First-principles data

| Crystal | Symmetry | measured | Theory | Atomic volume [Å^3/atom] |
|---|---|---|---|---|
| alpha-elemental tin | Fd3̄m | volume 34.19 Å³/atom (diffraction) | PBEsol | 35.0 |
| Au₂Ga₂GdZr | P6̄m2 | - | r²SCAN | 19.8 |
| W7Ta | Pm-3 | - | r²SCAN | 16.4 |
| Cs₃HPt | Pm3̄m | - | r2SCAN+rVV10 | 33.9 |
| Sr2Hf(CN2)4 | Pmna | - | r²SCAN | 16.4 |
| O₈SrV₂Zr | C2/m | - | r2SCAN+rVV10 | 15.1 |
| Y3Ir2Ge3 | Cmcm | - | r²SCAN | 20.1 |
| D019 InTi₃ | P6₃/mmc | - | PET-OMat-S (machine-learned potential) | 18.2 |